TiFe (Pm-3m) by PBEsol → average linear CTE at 300 K 7.356 ppm/K, thermodynamic Grüneisen parameter γth at 300 K 1.533, heat capacity Cp at 300 K 45.50 J/(mol K), entropy at 298.15 K 48.28 J/(mol K) [measured: heat capacity = 46.75 J/(mol K) (298 K), standard entropy = 52.7 J/(mol K) (cubic, 298 K)]
Al4SbAs3 (P-43m) by PBEsol → average linear CTE at 300 K 4.003 ppm/K, thermodynamic Grüneisen parameter γth at 300 K 0.528, heat capacity Cp at 300 K 178.72 J/(mol K), entropy at 298.15 K 233.76 J/(mol K), birefringence (ne − no) 0.000
NbMo3 (Fm-3m) by PET-OMAD-S (machine-learned potential) → average linear CTE at 300 K 5.284 ppm/K, thermodynamic Grüneisen parameter γth at 300 K 1.518, heat capacity Cp at 300 K 93.40 J/(mol K), entropy at 298.15 K 114.56 J/(mol K)
zinc-blende GaSb (F-43m), at 4 GPa by PBEsol → average linear CTE at 300 K 3.314 ppm/K, thermodynamic Grüneisen parameter γth at 300 K 0.479, heat capacity Cp at 300 K 47.24 J/(mol K), entropy at 298.15 K 75.56 J/(mol K) [measured: GaSb (F-43m) at ambient pressure: Grüneisen parameter = 0.75 (high-temperature value, thermal expansion), heat capacity = 11.6 cal/(mol K) (298 K, calorimetry), standard entropy = 77.4 J/(mol K) (298 K); GaSb (zincblende, F-43m) at ambient pressure: linear thermal expansion coefficient = 6.9 10⁻⁶/K (300 K)]
TaRuSb (F-43m) by PET-OMAD-S (machine-learned potential) → average linear CTE at 300 K 4.559 ppm/K, thermodynamic Grüneisen parameter γth at 300 K 1.222, heat capacity Cp at 300 K 71.31 J/(mol K), entropy at 298.15 K 102.42 J/(mol K)
zinc-blende ZnS (F-43m) by PET-OMAD-S (machine-learned potential) → average linear CTE at 300 K 6.282 ppm/K, thermodynamic Grüneisen parameter γth at 300 K 0.735, heat capacity Cp at 300 K 45.22 J/(mol K), entropy at 298.15 K 58.82 J/(mol K) [measured: linear thermal expansion coefficient = 6.7 10⁻⁶/K (sphalerite, 313 K), Grüneisen parameter = -0.14 (zincblende, low-temperature limit, from thermal expansion), heat capacity = 11 cal/(mol K) (sphalerite, 298 K), standard entropy = 58.7 J/(mol K) (sphalerite, 298 K)]
NaMgSb (P4/nmm) by PBEsol → average linear CTE at 300 K 23.78 ppm/K, thermodynamic Grüneisen parameter γth at 300 K 1.406, heat capacity Cp at 300 K 73.59 J/(mol K), entropy at 298.15 K 114.48 J/(mol K)
rock-salt HfC by PBEsol → average linear CTE at 300 K 5.339 ppm/K, thermodynamic Grüneisen parameter γth at 300 K 1.601, heat capacity Cp at 300 K 37.90 J/(mol K), entropy at 298.15 K 38.80 J/(mol K) [measured: linear thermal expansion coefficient = 6.59 10⁻⁶/K (fcc), heat capacity = 38.2 J/(mol K), standard entropy = 39.5 J/(mol K) (cubic, 298 K)]
In (I4/mmm), at 2 GPa by PET-OMAD-S (machine-learned potential) → average linear CTE at 300 K 10.93 ppm/K, thermodynamic Grüneisen parameter γth at 300 K 1.034, heat capacity Cp at 300 K 24.90 J/(mol K), entropy at 298.15 K 53.22 J/(mol K) [measured: In (I4/mmm) at ambient pressure: Grüneisen parameter = 2.48 (295 K, thermodynamic), heat capacity = 26.7 J/(mol K) (298.15 K, evaluated compilation), standard entropy = 57.8 J/(mol K) (298 K); In (face-centred tetragonal, I4/mmm) at ambient pressure: linear thermal expansion coefficient = 33 10⁻⁶/K (293 to 373 K)]
rock-salt SrSe by LDA → average linear CTE at 300 K 13.33 ppm/K, thermodynamic Grüneisen parameter γth at 300 K 1.432, heat capacity Cp at 300 K 49.22 J/(mol K), entropy at 298.15 K 79.54 J/(mol K)
Al5BN6 (P31m) by PBEsol → average linear CTE at 300 K 2.967 ppm/K, thermodynamic Grüneisen parameter γth at 300 K 0.787, heat capacity Cp at 300 K 174.5 J/(mol K), entropy at 298.15 K 114.55 J/(mol K)
Ti3NbC4 (Pm-3m) by PET-OMAD-S (machine-learned potential) → average linear CTE at 300 K 7.498 ppm/K, thermodynamic Grüneisen parameter γth at 300 K 1.961, heat capacity Cp at 300 K 142.88 J/(mol K), entropy at 298.15 K 111.04 J/(mol K)